DFT results

HSE gives Tl2PbTeO8 (P2/m) a theoretical least direct gap of 0.54 eV, a theoretical band gap with spin-orbit coupling of 0.47 eV and a theoretical least direct gap with spin-orbit coupling of 0.54 eV. HSE predicts that Rb2NaTl3Br6 (C2/m) has a theoretical least direct gap of 4.00 eV, a theoretical band gap with spin-orbit coupling of 3.79 eV and a theoretical least direct gap with spin-orbit coupling of 3.79 eV. Experimentally, ZnCo2O4 (Fd-3m) has an optical gap of 2.26 eV (film, optical transmission). HSE predicts that zinc cobaltite (Fd-3m, no. 227) has a theoretical least direct gap of 4.05 eV. HSE gives Sc3InS6 (R3, no. 146) a theoretical least direct gap of 2.83 eV and a theoretical band gap with spin-orbit coupling of 2.38 eV. HSE predicts that LiTl2ZnAlS4 (C222, no. 21) has a theoretical least direct gap of 2.60 eV and a theoretical band gap with spin-orbit coupling of 2.16 eV. r²SCAN+rVV10 predicts that Au3F8 (P21/c, no. 14) has a theoretical least direct gap of 1.41 eV and a theoretical band gap with spin-orbit coupling of 1.06 eV. In experiments on SnGeS3 (P21/c), the band gap is 2.23 eV. HSE gives SnGeS3 (P21/c, no. 14) a theoretical least direct gap of 2.34 eV. GGA-PBEsol predicts that MgGeAs2 (I-42d) has a theoretical least direct gap of 0.69 eV.